Computed values

compound & space group & system & method & formation energy per atom [eV/atom] & experiment \\
\hline
CuNi$_{2}$FeO$_{4}$ & #65 & - & r2SCAN+U & -1.14 & - \\
TlTaOI$_{4}$ & #12 & - & r2SCAN+rVV10 & -1.11 & - \\
ScMoTc2 & Fm-3m & - & r2SCAN & -0.19 & - \\
Nb$_{5}$GaSb$_{2}$ & #140 & - & r2SCAN & -0.39 & - \\
WICl$_{2}$ & #43 & - & r2SCAN+U & -0.77 & - \\
NaTlCr$_{2}$O$_{8}$ & #82 & - & r2SCAN & -1.61 & - \\
Li$_{3}$WO$_{3}$N & #7 & - & r2SCAN & -1.98 & - \\
CsInSe$_{2}$ & #5 & - & PBE & -0.90 & - \\
YBe$_{2}$Si$_{2}$ & #12 & non-spin-polarized & r2SCAN & -0.34 & - \\
TlScGa$_{2}$O$_{6}$ & #8 & - & HSE06 & -2.04 & - \\
Li3AlF6 & C2/m & - & r2SCAN & -3.41 & Li3AlF6 (C2/c): formation enthalpy = -3384 kJ/mol (298 K, NIST-JANAF thermochemical tables) \\
SrCa$_{2}$C$_{3}$S & #4 & non-spin-polarized & r2SCAN & -0.81 & - \\
Si$_{2}$OBr$_{2}$ & #12 & - & r2SCAN+D4 & -1.20 & - \\
HfWMoC$_{2}$ & #160 & - & PET-MAD-S 1.6 (machine-learned potential) & -0.29 & - \\
BiCrO$_{4}$ & #141 & - & r2SCAN & -1.68 & - \\
ThTiSb & I4/mmm & - & r2SCAN+rVV10 & -0.71 & - \\
BaY$_{2}$O$_{4}$ & #62 & - & r2SCAN & -3.58 & - \\
RbCuSe & #194 & - & HSE06 & -0.81 & - \\
Ru$_{2}$ZrGe & #225 & - & PBE & -0.59 & - \\
BaCoSe$_{2}$ & #15 & - & r2SCAN+rVV10 & -1.28 & - \\
BiHgO2Cl & P21/m & - & r2SCAN+rVV10 & -1.05 & - \\
α-TiCr$_{2}$ & - & - & r2SCAN & 0.08 & - \\
Lu$_{2}$ZnP$_{2}$S & #160 & - & r2SCAN+rVV10 & -1.53 & - \\
H$_{2}$Si$_{3}$O$_{5}$ & #40 & - & r2SCAN & -2.23 & - \\